{"formula": "LaTe (Fm-3m, 8 atoms per cell, X-ray diffraction)", "source": "measured", "unit-cell volume [Å³]": 267.7}
{"formula": "WC (P-6m2, Z = 1, diffraction)", "source": "measured", "unit-cell volume [Å³]": 20.65}
{"formula": "BaS (NaCl type, Fm-3m, 8 atoms per cell, 294 K)", "source": "measured", "unit-cell volume [Å³]": 260.6}
{"formula": "Ni3N (P6322, Z = 2)", "source": "measured", "unit-cell volume [Å³]": 80.01}
{"formula": "Ag2F5 (P-1, Z = 4, diffraction)", "source": "measured", "unit-cell volume [Å³]": 390.9}
{"formula": "C8H8Br2O (P21, 38 atoms per cell, 298 K, diffraction)", "source": "measured", "unit-cell volume [Å³]": 457}
{"formula": "As3Pb5ClO9 (P63/m, 36 atoms per cell, diffraction)", "source": "measured", "unit-cell volume [Å³]": 753.4}
{"formula": "Sn2Rh (I4/mcm, 12 atoms per cell, diffraction)", "source": "measured", "unit-cell volume [Å³]": 231}
{"formula": "MgH6CO6 (P21/c, 56 atoms per cell, diffraction)", "source": "measured", "unit-cell volume [Å³]": 501}
{"formula": "MgSc (CsCl type, Pm-3m, Z = 1, 298 K)", "source": "measured", "unit-cell volume [Å³]": 46.54}
{"formula": "GaH9C2N2 (Cc, 112 atoms per cell, 173 K, diffraction)", "source": "measured", "unit-cell volume [Å³]": 1084}
{"formula": "BaYSi4N7 (hexagonal, P63mc, Z = 2)", "source": "measured", "unit-cell volume [Å³]": 313.2}
{"formula": "UO2 (fluorite, Fm-3m, Z = 4, very pure sample)", "source": "measured", "unit-cell volume [Å³]": 162.5}
{"formula": "BaMg2Ge2 (I4/mmm, Z = 2, diffraction)", "source": "measured", "unit-cell volume [Å³]": 247.1}
{"formula": "Ta4Ni2N (eta (filled Ti2Ni type), Fd-3m, Z = 16)", "source": "measured", "unit-cell volume [Å³]": 1529}
{"formula": "TlBO2 (P41, 32 atoms per cell, diffraction)", "source": "measured", "unit-cell volume [Å³]": 509.2}
{"formula": "DyAgGe (P-62m, 9 atoms per cell, diffraction)", "source": "measured", "unit-cell volume [Å³]": 184.3}
{"formula": "Ca5(PO4)3F (fluorapatite, P63/m, Z = 2)", "source": "measured", "unit-cell volume [Å³]": 523.4}
{"formula": "SiBr4 (P21/c, 20 atoms per cell, 147 K, diffraction)", "source": "measured", "unit-cell volume [Å³]": 678.2}
{"formula": "Sc3InN (cubic, Pm-3m, Z = 1)", "source": "measured", "unit-cell volume [Å³]": 88.01}
{"formula": "C16H14ClNO3S (P1, Z = 1, 273 K, diffraction)", "source": "measured", "unit-cell volume [Å³]": 381.8}
{"formula": "Mg2Si (cubic, Fm-3m, 12 atoms per cell, powder, mechanically alloyed)", "source": "measured", "unit-cell volume [Å³]": 257.1}
{"formula": "NbSeI (F-43m, Z = 16, diffraction)", "source": "measured", "unit-cell volume [Å³]": 1253}
{"formula": "EuC6 (P63/mmc, 14 atoms per cell, powder X-ray diffraction)", "source": "measured", "unit-cell volume [Å³]": 157.7}